composition	conventional cell volume (experimental) [Å³]
KBa3Ca4V7Cu3O28 (P63mc, Z = 2, diffraction)	1341
UTiNb2O10 (Fddd, 112 atoms per cell, diffraction)	1472